Simulation summary

Experiment gives FeAsO4 (P21/c) an ordered moment of 4.01 μB (for Fe, 4.2 K, time-of-flight neutron powder diffraction). Within r²SCAN+U, FeAsO4 [Imma] is found to have a maximum integrated spin magnetization within an atomic sphere of 4.04 μ_B and an energy change from the most favourable altermagnetic order to the most favourable competing order of -12 meV per magnetic atom.
Within r²SCAN+U, SrMo3B4O12 [P1, No. 1] is found to have a maximum integrated spin magnetization within an atomic sphere of 1.72 μ_B.
Within DFT (r2SCAN), Ga3FeHf4 [Pmm2, No. 25] is found to have a maximum integrated spin magnetization within an atomic sphere of 1.96 μ_B.
Within DFT (r2SCAN), Pd2OF3 [Pm, No. 6] is found to have a maximum integrated spin magnetization within an atomic sphere of 1.06 μ_B.